- CaGe2O6V (space group C2/c, #15): hybrid DFT (HSE06) calculated lowest direct bandgap 1.59 eV
- Br6In3Y (space group P2_1/c, #14): hybrid DFT (HSE06) calculated lowest direct bandgap 3.51 eV, calculated E_g (with SOC) 3.35 eV
- AgCl6KNi (space group P312, #149): hybrid DFT (HSE06) calculated lowest direct bandgap 1.39 eV
- Ba2PbF8 (space group Cm): hybrid DFT (HSE06) calculated lowest direct bandgap 4.39 eV, calculated E_g (with SOC) 4.40 eV, calculated lowest direct bandgap including spin-orbit interaction 4.40 eV
- Fe2B2O5 (space group P-1), on the r2SCAN+U structure: hybrid DFT (HSE06) calculated lowest direct bandgap 3.62 eV; vs measured: band gap 3.6 eV (absorption edge from diffuse reflectance)
- O4TiZn2 (space group I-42d, #122): hybrid DFT (HSE06) calculated lowest direct bandgap 5.00 eV; vs measured: O4TiZn2 (cubic inverse spinel, Fd-3m): optical gap 3.44 eV (direct Tauc plot, phase assigned within multiphase powder, diffuse reflectance Tauc plot)
- Ba4H17Y3 (space group R-3, #148): hybrid DFT (HSE06) calculated lowest direct bandgap 3.89 eV, calculated E_g (with SOC) 3.89 eV
- InKO6Ti2 (space group C2/c, #15): hybrid DFT (HSE06) calculated lowest direct bandgap 5.48 eV, calculated E_g (with SOC) 5.44 eV
- PdGaF5 (space group Immm): hybrid DFT (HSE06) calculated lowest direct bandgap 3.54 eV
- In2MgS4 (space group I-42m, #121): r²SCAN+rVV10 calculated lowest direct bandgap 2.19 eV
- Bi2O7Sr2 (space group Imma, #74): hybrid DFT (HSE06) calculated lowest direct bandgap 1.80 eV, calculated E_g (with SOC) 1.70 eV, calculated lowest direct bandgap including spin-orbit interaction 1.82 eV
- zircon-type AsO4Sm: hybrid DFT (HSE06) (remark: 4f levels left out) calculated lowest direct bandgap 6.09 eV
- CoCuF6Fe (space group P4_2nm, #102): hybrid DFT (HSE06) calculated lowest direct bandgap 1.32 eV
- GeIO6Rb (space group P312, #149): DFT (r2SCAN) calculated lowest direct bandgap 3.56 eV, calculated E_g (with SOC) 3.45 eV
- CH4N3Rb (space group Pnma): hybrid DFT (HSE06) calculated lowest direct bandgap 5.41 eV, calculated E_g (with SOC) 5.41 eV
- LuRbSe2 (space group P6_3/mmc, #194): hybrid DFT (HSE06) calculated lowest direct bandgap 3.62 eV, calculated E_g (with SOC) 2.64 eV, calculated lowest direct bandgap including spin-orbit interaction 3.45 eV